| Formula | Symmetry | Theory | Remark | Result | expt. |
|---|---|---|---|---|---|
| PHF4 | P21/c | HSE06 | - | computed smallest valence-to-conduction band separation at the same k-point 9.59 eV; computed band-gap energy (incl. SOC) 9.56 eV | - |
| ordered MgTe0.5Se0.5 | Pna2_1, orthorhombic | HSE06 | - | computed smallest valence-to-conduction band separation at the same k-point 3.36 eV; ρ 3.55 g/cc | - |
| Zn2SnSiP4 | I-4, tetragonal | HSE06 | - | computed smallest valence-to-conduction band separation at the same k-point 2.17 eV; computed band-gap energy (incl. SOC) 1.92 eV | - |
| SrGeSe3 | P2_1/c, monoclinic | HSE06 | - | computed smallest valence-to-conduction band separation at the same k-point 1.60 eV; computed band-gap energy (incl. SOC) 1.29 eV | - |
| ordered Cs0.5Rb1.5Se | Pmc2_1, orthorhombic | r²SCAN+rVV10 | - | computed smallest valence-to-conduction band separation at the same k-point 2.40 eV | - |
| Ca10V6O25 | P-6 | HSE06 | - | computed smallest valence-to-conduction band separation at the same k-point 3.81 eV; computed band-gap energy (incl. SOC) 3.77 eV | - |
| Ti3TeO8 | P1 | HSE06 | - | computed smallest valence-to-conduction band separation at the same k-point 4.83 eV; computed band-gap energy (incl. SOC) 4.72 eV; computed min. direct gap (incl. SOC) 4.78 eV | - |
| CaLaFe2O6 | P2_1/m, monoclinic | HSE06 | - | computed smallest valence-to-conduction band separation at the same k-point 0.27 eV | - |
| C2H5N3O4S2 | P2_12_12_1, orthorhombic | HSE06 | - | computed smallest valence-to-conduction band separation at the same k-point 5.31 eV; computed band-gap energy (incl. SOC) 5.29 eV | - |
| KGaZrCl6 | P4_2nm, tetragonal | r²SCAN+rVV10 | - | computed smallest valence-to-conduction band separation at the same k-point 3.01 eV | - |
| Cu2NiTeO6 | I2_12_12_1, orthorhombic | r²SCAN+U | - | computed smallest valence-to-conduction band separation at the same k-point 1.74 eV; computed band-gap energy (incl. SOC) 1.71 eV | - |
| BaSrTeSe | R3m, rhombohedral | HSE06+D3 | - | computed smallest valence-to-conduction band separation at the same k-point 2.88 eV; computed band-gap energy (incl. SOC) 2.05 eV; ρ 5.13 g/cc; energy above the convex hull of competing phases 35 meV/atom | - |
| KNa2SbF6 | R3, rhombohedral | HSE06 | - | computed smallest valence-to-conduction band separation at the same k-point 5.99 eV; computed band-gap energy (incl. SOC) 5.89 eV; computed min. direct gap (incl. SOC) 5.95 eV | - |
| CuSbTeSe | P3m1, trigonal | HSE06 | - | computed smallest valence-to-conduction band separation at the same k-point 1.16 eV | - |
| Pr2Zr2O7 | Fd-3m, cubic | HSE06 | 4f levels left out | computed smallest valence-to-conduction band separation at the same k-point 5.33 eV | - |
| RbHg2O2 | P-1, triclinic | HSE06 | - | computed smallest valence-to-conduction band separation at the same k-point 2.78 eV; computed band-gap energy (incl. SOC) 2.53 eV; computed min. direct gap (incl. SOC) 2.77 eV | - |
| Zn2SnO4 | P4_122, tetragonal | GW (G0W0@r²SCAN) | - | computed smallest valence-to-conduction band separation at the same k-point 3.70 eV; renormalisation factor Z at the valence-band maximum 0.77; quasiparticle residue at the bottom of the conduction band 0.84; computed band-gap energy (incl. SOC) 3.70 eV; computed min. direct gap (incl. SOC) 3.70 eV | - |
| NiTi(BO3)2 | R-3, rhombohedral | r²SCANh | - | computed smallest valence-to-conduction band separation at the same k-point 3.69 eV; ρ 4.20 g/cc; energy above the convex hull of competing phases 1 meV/atom | - |
| BaNb2O6 | Pbam, orthorhombic | r2SCAN | - | computed smallest valence-to-conduction band separation at the same k-point 3.63 eV | BaNb2O6 (C2221): band gap 3.77 eV (powder, diffuse reflectance) |
| CaZr(PO4)2 | Pnma, orthorhombic | HSE06 | - | computed smallest valence-to-conduction band separation at the same k-point 6.37 eV; computed band-gap energy (incl. SOC) 6.31 eV | - |
| CsSrDyBr6 | P-31c | r²SCAN+rVV10 | 4f levels left out | computed smallest valence-to-conduction band separation at the same k-point 5.26 eV | - |
| BiFeSbO6 | P-3 | HSE06 | - | computed smallest valence-to-conduction band separation at the same k-point 1.47 eV; computed band-gap energy (incl. SOC) 1.10 eV | - |
| RbAgCoBr5 | C2/c | HSE06 | - | computed smallest valence-to-conduction band separation at the same k-point 0.87 eV | - |
| GaSbO3 | R-3 | HSE06 | - | computed smallest valence-to-conduction band separation at the same k-point 4.45 eV; computed band-gap energy (incl. SOC) 4.00 eV; computed min. direct gap (incl. SOC) 4.44 eV | - |